Computed values

## CoICl in Cc
r²SCAN+rVV10 results
maximum local magnetic moment: 2.38 Bohr magnetons
net magnetization: 0.00 T
ferromagnetic stabilization energy relative to the lowest competing magnetic order: -42 meV per magnetic atom

## α-trimagnesium diantimonide, +2% uniaxial strain parallel to [11-20]
MACE-MPA-0 (machine-learned potential) results
ΔE vs. the undeformed cell: 1.319 meV/atom
σ (uniaxial, tension positive): 0.767 GPa

## Ti2AsTe2 in P-3m1
r²SCAN+D4 results
calculated energy band gap: 0.00 eV

## dilithium cyanamide (Li2CN2) in I4/mmm
hybrid DFT (HSE06) results
calculated energy band gap: 4.89 eV

## ordered InSe0.5S0.5 in P63mc, two-dimensional structure, 3-layer slab
PBE+D3(BJ) results
energy of cleavage: 0.30 J m⁻²

## YSiTe in P21/m
a learned potential, which relaxed it where DFT didn't results
MLFF-relaxed volume: 24.27 Å3/atom
formation energy from geometry optimization with a machine learning interatomic potential alone: -0.927 eV atom⁻¹
distance to the convex hull for the structure optimised solely with a machine-learnt potential: 214 meV/atom

## Cu3Si2Te2O13 in P-1
r²SCAN+D4 results
remark: the magnetic order is undecided
total magnetic moment per atom: 0.05 μB/atom

## HfTi2C3 in P-3m1
DFT (r2SCAN) results
phonon-induced electrical resistivity parallel to the basal plane at 300 K: 13.86 μΩ·cm
phonon-limited electrical resistivity ρ_c at 300 K: 12.69 μΩ·cm
electron-phonon mass enhancement parameter λ: 0.214
electronic mean free path ℓ at 300 K: 20.82 nm

## YZn12 in I4/mmm
DFT (PBE) results
mean atomic volume: 15.7 Å3/atom
experimental value: volume = 15.73 Å³/atom (diffraction)

## Hg3HfCl6 in P-1
r²SCAN with spin-orbit coupling results
r²SCAN spin-splitting energy ΔE at the VBM: 0.000 meV
Rashba spin-orbit coupling strength at the top of the valence band in r2SCAN: 0.00 eV Å
CB-edge spin splitting Δ_c from r2SCAN: 0.000 meV
Rashba parameter at the conduction band minimum (r2SCAN): 0.00 eV Å
valley splitting energy at the top of the valence band with the r2SCAN meta-GGA: 0.000 meV

## HP-bismuth trioxide in P31c
DFT (r2SCAN) results
mass per unit volume: 9.64 g cm⁻³
decomposition energy ΔE_d (compound minus competing phases): 35 meV/atom
energy of cohesion: 3.87 eV atom⁻¹
experimental value: Bi2O3 (P21/c): cohesive energy = 1735.6 kJ/mol, or 3.5977 eV per atom (298.15 K, enthalpy of atomisation at 298 K); Bi2O3 (α, P21/c): density = 9.39 g/cm³

## Hg3NbF6 in P-31m
r²SCAN+rVV10 results
total magnetic moment per atom: 0.00 μB/atom